Calculated properties

With r²SCAN, we obtain for UNa₄O₅ (space group #87) a basal-plane hole effective mass of 3.6 m_e and a hole effective mass along the c axis of 3.9 m_e.

With PBEsol, we obtain for CuScSSe (space group #12) a heat of formation of -1.25 eV per atom.

With HSE06, we obtain for BaHTe (space group #160) a calculated VBM–CBM gap of 2.80 eV.

With r²SCAN, we obtain for a radium atom occupying a potassium lattice site (Ra_K) in cubic potassium tantalate (sublattice concentration 1/8) a lattice constant a of 4.010 Å, an average distance from the dopant site to its 12 nearest neighbors of 2.840 Å and a ΔV/V (per-atom volumes) of 1.527 %.

With r²SCAN, we obtain for SrCaMg4 (space group F-43m) an absorptive part of the interband relative permittivity at 3 eV of 6.9 and an absorptive part of the interband relative permittivity at 5 eV of 2.0.

With rVV10, we obtain for N2Se3O2 (space group C2/c) a frequency of the lowest Γ-point optical mode (negative values denote imaginary frequencies) of 43.13 cm⁻¹.

With HSE06 with spin–orbit coupling, we obtain for free holes in GaCo₄CuS₈ (space group #216) a S (900 K, doping 1e+18 cm⁻³) of 768 μV/K, a S (900 K, doping 1e+19 cm⁻³) of 572 μV/K, a S (900 K, doping 1e+20 cm⁻³) of 375 μV/K and a S (900 K, doping 1e+21 cm⁻³) of 184 μV/K.

Calculations on CdZrMg (space group #129) with r²SCAN (remark: doubtful) yield a ν (Hill average) of 0.265, a S-wave velocity of the polycrystalline material of 2.519 km s⁻¹ and a Debye temperature Θ_D from the average sound velocity of 299.1 K.

With TM, we obtain for PbHgSe₂ (space group #115) a heat of formation of -0.16 eV per atom.

With r²SCAN, we obtain for Ru₄MgSr₁₀O₂₀ (space group #87) (evaluated at temperature T = 600 K) an upper cut-off frequency enclosing 50% of the integrated spectral thermal conductivity κ(ω) of 61 cm⁻¹ and an upper cut-off frequency enclosing 90% of the integrated spectral thermal conductivity κ(ω) of 313 cm⁻¹.

Measurements on AgNiO2 (R-3m) find a volume of 11.45 Å³/atom (diffraction). With r²SCAN, we obtain for 3R-silver nickelate a mean atomic volume of 11.3 A^3/atom.

Calculations on Al₄CoLa (space group #51) with r²SCAN yield a bulk modulus of 90 GPa.

Calculations on conduction-band electrons in Be₂CdSe₃ (space group #43) with r2SCAN with spin–orbit coupling yield a S (900 K, doping 1e+18 cm⁻³) of -524 μV/K, a S (900 K, doping 1e+19 cm⁻³) of -332 μV/K, a S (900 K, doping 1e+20 cm⁻³) of -175 μV/K and a S (900 K, doping 1e+21 cm⁻³) of -78 μV/K.

With HISS, we obtain for GaIr (space group #62) a mean density of states in a window of roughly ±0.4 eV centred on E_F of 0.436 states/eV per atom.

With r²SCAN, we obtain for SrLaTa2O3N3 (space group P1) a Fröhlich coupling constant α for electrons of 1.66, an electron polaron binding energy E_p of 115 meV, an electron polaron mass of 0.93 m_e, a Fröhlich electron-phonon coupling parameter for holes of 2.72, a binding energy of the hole polaron of 193 meV and a polaron mass for holes of 3.3 m_e.

Calculations on the (0001) surface plane of hexagonal GST-147 (Te-terminated, with Sb, Te and Sb beneath, from the bulk band edges) with r2SCAN+rVV10 yield a VBM depth below vacuum of 4.60 eV.